Calculated properties

- β-Y2Si2O7 in C2/m, temperature: 300: Boltzmann equation in r2SCAN mean lattice thermal conductivity at 300 K by the Boltzmann equation in r2SCAN 8.26 W/(m K), lattice thermal conductivity in its worst direction at 300 K by the Boltzmann equation in r2SCAN 5.93 W/(m K), ratio of the best direction's lattice thermal conductivity to the worst's at 300 K by the Boltzmann equation in r2SCAN 1.79, mean width of the phonons, as a share of their frequency, at 300 K by the Boltzmann equation in r2SCAN 1.77 %, share of the lattice thermal conductivity that is tunnelling between modes at 300 K by the Boltzmann equation in r2SCAN 3.53 % [experiment: thermal conductivity 6.3 W/(m K) (polycrystal, 295 K, steady-state thermoreflectance)]
- trigonal ordered Mg0.5Zn0.5O in P3m1, #156, temperature: 300: Boltzmann equation in r2SCAN mean lattice thermal conductivity at 300 K by the Boltzmann equation in r2SCAN 45.19 W/(m K), lattice thermal conductivity in r2SCAN at 300 K in the worst direction 35.5 W/(m K), ratio of the best direction's lattice thermal conductivity to the worst's at 300 K by the Boltzmann equation in r2SCAN 1.41, mean width of the phonons, as a share of their frequency, at 300 K by the Boltzmann equation in r2SCAN 0.86 %, share of the lattice thermal conductivity that is tunnelling between modes at 300 K by the Boltzmann equation in r2SCAN 0.26 %